{"compound": "orthorhombic barium vanadium sulfide (0 1 0) (BaVS3)", "system": "thickness t = 5.7 Å", "method": "PBEsol+DMFT", "electronic specific heat coefficient Cel/T [mJ/(mol K²)]": 29.225}
{"compound": "BaCaRu2O6", "space_group": "Pmn21", "method": "PBEsol+DMFT", "electronic specific heat coefficient Cel/T [mJ/(mol K²)]": 68.89}
{"compound": "Fe2AlB2 MAB phase", "method": "PBEsol+DMFT", "electronic specific heat coefficient Cel/T [mJ/(mol K²)]": 27.205}
{"compound": "tetragonal ZrNi2Si2", "space_group": "#139", "method": "PBEsol+DMFT", "electronic specific heat coefficient Cel/T [mJ/(mol K²)]": 6.345}
{"compound": "trigonal Ta5NbS6", "space_group": "#162", "method": "PBEsol+DMFT", "electronic specific heat coefficient Cel/T [mJ/(mol K²)]": 18.42}
{"compound": "cubic NbPt3", "space_group": "#221", "method": "PBEsol+DMFT", "electronic specific heat coefficient Cel/T [mJ/(mol K²)]": 17.784}
{"compound": "hexagonal V2W3C2N3", "space_group": "#187", "method": "PBEsol+DMFT", "electronic specific heat coefficient Cel/T [mJ/(mol K²)]": 6.78}
{"compound": "cubic Ti3Ir", "space_group": "#225", "method": "PBEsol+DMFT", "electronic specific heat coefficient Cel/T [mJ/(mol K²)]": 21.072, "measured": "Ti3Ir (Pm-3n): Sommerfeld coefficient = 22.48 mJ/(mol K²) (from the heat capacity, on a polycrystal)"}